When β-SnS (Cmcm) (+2% biaxial strain in the (001) plane) is calculated with HSE, the calculated band gap is 0.73 eV. In experiments on unstrained SnS (orthorhombic (GeS-type, Pnma)), the band gap is 1.16 eV (single crystal, 20 K, x-polarised optical absorption).
We ran PET-MAD-S 1.6+D3(BJ) (machine-learned potential) on Ca3At4I2 (P-1) and found that its shear modulus (Hill average) is 7.34 GPa, its Young's modulus (Hill average) is 18.50 GPa, its highest zone-centre vibration of the computed cell is 190.3 cm⁻¹, its energy of mixing from CaAt2 and CaI2 in the P-3m1 structure is 26.34 meV/atom and its Poisson's ratio (Hill average) is 0.261.
We ran r2SCAN + SOC on p-type transport in ordered Sr₀.₇₅Ca₀.₂₅S (Cmmm, No. 65) and found that its highest power factor over relaxation time (with a coefficient of at least 100 microvolt per K, 300 K) is 10 ×10¹⁰ W/(m K² s).
When YWN₃(110) surface (C2/c, No. 15) (top layer a half-occupied layer of N, then Y, from the bulk band edges) is calculated with HSE, the surface ionization energy is 6.47 eV.